Formula, Symmetry, System, Theory, Remark, Result, experiment
bcc Nb, -, -, DFT (LDA), -, density of states within about 0.4 eV of the Fermi level 1.309 states/eV per atom; highest zone-centre vibration of the computed cell 226.5 cm⁻¹, -
LaHg2, P6/mmm, "neutral Hg vacancy, 36-atom cell", DFT-r2SCAN, -, density of states within about 0.4 eV of the Fermi level 0.688 states/eV per atom, -
Ag, Fm-3m, -, DFT-PBE, -, density of states within about 0.4 eV of the Fermi level 0.302 states/eV per atom, -
SrHfBiSb5, P4/mmm, -, DFT-PBEsol, -, density of states within about 0.4 eV of the Fermi level 0.606 states/eV per atom, -
TiNi5, F-43m, -, DFT (LDA), -, density of states within about 0.4 eV of the Fermi level 1.056 states/eV per atom, -
BaPt5, P6/mmm, "Zn_Pt defect (6-fold site), 10% Zn substitution", AM05, "doubtful: the average over energy may be far from the value at the Fermi level itself, and can even change the other way", density of states within about 0.4 eV of the Fermi level 0.667 states/eV per atom, -
Cd2AsBr, P3m1, -, DFT (LDA), -, density of states within about 0.4 eV of the Fermi level 0.322 states/eV per atom, -
Ti3Ta3Ru4Cu2, P-3m1, "neutral V_Ru defect (8-fold site), calculated in a cell of 36 atoms", DFT-r2SCAN, -, density of states within about 0.4 eV of the Fermi level 0.540 states/eV per atom, -
Hf3Si3P8, Imm2, "neutral V_P defect (site 2 of 4), calculated in a cell of 28 atoms", DFT (LDA), -, density of states within about 0.4 eV of the Fermi level 0.357 states/eV per atom, -
rock-salt ZrC, Fm-3m, -, DFT-PBEsol, -, "density of states within about 0.4 eV of the Fermi level 0.165 states/eV per atom; Drude plasma energy (mean over directions) 3.211 eV; resistivity times mean free path, ρλ (mean over directions) 30.50 10⁻¹⁶ Ω m²", -
FeAl2B6, C2/m, "neutral V_B defect (site 2 of 3), calculated in a cell of 27 atoms", DFT-PBEsol, -, density of states within about 0.4 eV of the Fermi level 0.302 states/eV per atom; spin polarisation near the Fermi level -17.31 %; net spin moment of the cell 5.33 μB; largest spin moment on one atom 1.962 μB, -
V3TaNb2C6, P-6, -, DFT-PBE, -, density of states within about 0.4 eV of the Fermi level 0.515 states/eV per atom, -
Co3Pd, Imm2, -, DFT-PBEsol, -, density of states within about 0.4 eV of the Fermi level 0.968 states/eV per atom; spin polarisation near the Fermi level -67.36 %; largest spin moment on one atom 1.742 μB, -
AgCuNiSn, Pm, -, DFT-PBEsol, -, density of states within about 0.4 eV of the Fermi level 0.444 states/eV per atom, -
CuTe, -, "P substituting for Te in a sheet, 25% P", rSCAN, doubtful, density of states within about 0.4 eV of the Fermi level 0.354 states/eV per atom, -
NiTeSe, P3m1, "Fe_Ni defect, 1 in every 9 substituted", rev-vdW-DF2, -, density of states within about 0.4 eV of the Fermi level 0.556 states/eV per atom; spin polarisation near the Fermi level -7.22 %; largest spin moment on one atom 0.567 μB, -
ThCr2Si2-type ScCo2Si2, -, -, LDA (VWN), -, density of states within about 0.4 eV of the Fermi level 0.562 states/eV per atom, -
HfNbB4, Pmmm, -, DFT-PBEsol, -, density of states within about 0.4 eV of the Fermi level 0.241 states/eV per atom; shear modulus (Hill average) 240.4 GPa; Young's modulus (Hill average) 562.3 GPa; highest zone-centre vibration of the computed cell 832.6 cm⁻¹; energy of mixing from HfB2 and NbB2 in the P6/mmm structure 1.107 meV/atom; Poisson's ratio (Hill average) 0.170, "Nb0.5Hf0.5B2 (alloy, P6/mmm): Young's modulus = 586 GPa (97.4% dense, micro-indentation at 3 N)"
AlB2-type HfB2, P6/mmm, -, DFT-PBEsol, -, density of states within about 0.4 eV of the Fermi level 0.093 states/eV per atom; shear modulus (Hill average) 256.9 GPa; Young's modulus (Hill average) 583.1 GPa; elastic constant C11 626.6 GPa; elastic constant C12 66.17 GPa; elastic constant C13 134.4 GPa, "shear modulus = 223 GPa (ceramic), Young's modulus = 500 GPa (298 K)"
beta′-MgAg, -, -, DFT (LDA), -, density of states within about 0.4 eV of the Fermi level 0.285 states/eV per atom, -
PdSeS, Pca2_1, under biaxial strain of +2% in the (001) plane, rev-vdW-DF2, doubtful, density of states within about 0.4 eV of the Fermi level 0.314 states/eV per atom, -
rock-salt TiC, Fm-3m, -, DFT (LDA), -, density of states within about 0.4 eV of the Fermi level 0.155 states/eV per atom, -
Fe3Co3PdPt2Ni3, Pm, -, DFT-PBEsol, -, density of states within about 0.4 eV of the Fermi level 1.064 states/eV per atom; spin polarisation near the Fermi level -44.61 %; largest spin moment on one atom 2.773 μB, -
Ta7NbC2N2, Pm, -, DFT-r2SCAN, -, density of states within about 0.4 eV of the Fermi level 0.365 states/eV per atom, -
Mg2NiAgSb2, P-4m2, -, DFT (LDA), -, density of states within about 0.4 eV of the Fermi level 0.274 states/eV per atom, -
Ga3AlN3P, P3m1, -, DFT-PBEsol, -, density of states within about 0.4 eV of the Fermi level 0.064 states/eV per atom, -
Ta6CAsN4, Pm, uniaxial [100] strain of +1%, revPBE, -, density of states within about 0.4 eV of the Fermi level 0.206 states/eV per atom, -
B2 YZn, Pm-3m, -, LDA (VWN), doubtful, density of states within about 0.4 eV of the Fermi level 0.928 states/eV per atom, -
Heusler ScCu2In, Fm-3m, -, DFT-PBE, -, density of states within about 0.4 eV of the Fermi level 0.355 states/eV per atom, -
alpha-SnO, P4/nmm, "Bi_Sn defect, 1 in every 16 substituted", r2SCAN+D3(BJ), -, density of states within about 0.4 eV of the Fermi level 0.081 states/eV per atom, -
TiSn3S4Se4, C2/m, under biaxial strain of +1% in the (010) plane, DFT (LDA), -, "density of states within about 0.4 eV of the Fermi level 0.338 states/eV per atom; energy relative to the unstrained cell 1.086 meV/atom; mean in-plane stress, positive in tension 0.689 GPa", -
Ca2ScReO6, Fm-3m, -, DFT-r2SCAN, -, density of states within about 0.4 eV of the Fermi level 0.241 states/eV per atom, -